Q: What does r2SCAN+U give for orthorhombic Mn<sub>2</sub>LiO<sub>4</sub> (space group Imma, orthorhombic)?
A: The voltage averaged over the extraction of all lithium is 3.89 V.

Q: What does HSE06 give for trigonal MnBr<sub>3</sub> (space group P-31m, trigonal)?
A: The calculated band gap E<sub>g</sub> is 0.00 eV.

Q: What does r2SCAN+rVV10 give for CsThCl3F2 (space group Pnma)?
A: The total magnetic moment per atom is 0.00 Bohr magnetons per atom.

Q: What does SevenNet-l3i5 (machine-learned potential) give for rhombohedral YRbS<sub>2</sub> (space group R-3m, rhombohedral) (+0.8% biaxial strain in the (0001) plane)?
A: The mean atomic volume is 28.1 Å3/atom.
Experiment gives unstrained YRbS2 (R-3m) a volume of 26.95 Å³/atom (302 K, diffraction).